Computed values

[r²SCAN] Ba3RuO6 [C2/m]: volume dependence of the magnetic moment, ∂ln m/∂ln V = 0.18, bulk modulus = 93.5 GPa
[r²SCAN] LaCoHf2N4 [Cmcm]: volume dependence of the magnetic moment, ∂ln m/∂ln V = 0.50, bulk modulus = 209 GPa
[r²SCAN] Ti3W [Fm-3m]: volume dependence of the magnetic moment, ∂ln m/∂ln V = 0.97, bulk modulus = 153 GPa
[r²SCAN] NbFeGe2 [P4/nmm]: volume dependence of the magnetic moment, ∂ln m/∂ln V = 0.44, bulk modulus = 154 GPa
[r²SCAN] Cr4GaC2P [P-6m2]: volume dependence of the magnetic moment, ∂ln m/∂ln V = 1.71, bulk modulus = 141 GPa
[r²SCAN] Ce2Pt2In [P4/mbm]: volume dependence of the magnetic moment, ∂ln m/∂ln V = 1.90, bulk modulus = 86.2 GPa
[r²SCAN] Sc4NiRu [P4/mmm]: volume dependence of the magnetic moment, ∂ln m/∂ln V = 3.52, bulk modulus = 78.8 GPa
[r²SCAN] Fe2MnGe [F-43m]: volume dependence of the magnetic moment, ∂ln m/∂ln V = 0.71, bulk modulus = 138 GPa
[r²SCAN] LiMgPdSn-type MnFeCoGe: volume dependence of the magnetic moment, ∂ln m/∂ln V = 1.12, bulk modulus = 200 GPa
[r²SCAN] Ba4Sr3Ca4 [C2/m]: volume dependence of the magnetic moment, ∂ln m/∂ln V = 0.33, bulk modulus = 11.3 GPa
[r²SCAN] Fe3N [C2221]: volume dependence of the magnetic moment, ∂ln m/∂ln V = 0.81, bulk modulus = 168 GPa [expt.: Fe3N (P6322): bulk modulus = 154 GPa (powder, synchrotron X-ray diffraction in a diamond anvil cell)]
[r²SCAN] La6NbO12 [R-3]: volume dependence of the magnetic moment, ∂ln m/∂ln V = 0.31, bulk modulus = 135 GPa
[r²SCAN] Co3P2 [P-4m2]: volume dependence of the magnetic moment, ∂ln m/∂ln V = 22.7, bulk modulus = 215 GPa
[r²SCAN] Sc3Co2In [P4/mmm]: volume dependence of the magnetic moment, ∂ln m/∂ln V = 1.16, bulk modulus = 89.1 GPa
[r²SCAN] FeV4S8 [P63/mmc]: volume dependence of the magnetic moment, ∂ln m/∂ln V = 2.59, bulk modulus = 58.0 GPa
[r²SCAN] CuMg3Sn2S8 [Imm2]: volume dependence of the magnetic moment, ∂ln m/∂ln V = 0.39, bulk modulus = 69.1 GPa
[r²SCAN+U] CoCrTeO6 [P-31c]: volume dependence of the magnetic moment, ∂ln m/∂ln V = -0.50, bulk modulus = 138 GPa
[r²SCAN] Sc2MnFeGe2 [Ibam]: volume dependence of the magnetic moment, ∂ln m/∂ln V = 0.68, bulk modulus = 96.0 GPa
[r²SCAN+rVV10] CrMo2Te4Se2 [R3m]: volume dependence of the magnetic moment, ∂ln m/∂ln V = 0.44, bulk modulus = 38.7 GPa
[r²SCAN] Sc2Zn3Si [Fmmm]: volume dependence of the magnetic moment, ∂ln m/∂ln V = 0.27, bulk modulus = 92.1 GPa
[r²SCAN] Eu3Ga8 [Immm]: volume dependence of the magnetic moment, ∂ln m/∂ln V = 0.01, bulk modulus = 52.8 GPa
[r²SCAN] TiCrC [P-62m]: volume dependence of the magnetic moment, ∂ln m/∂ln V = 1.86, bulk modulus = 253 GPa
[r²SCAN] MnFe3Co4 [P4/mmm]: volume dependence of the magnetic moment, ∂ln m/∂ln V = 0.30, bulk modulus = 202 GPa
[r²SCAN] LuCr2Si2 [I4/mmm]: volume dependence of the magnetic moment, ∂ln m/∂ln V = 1.24, bulk modulus = 104 GPa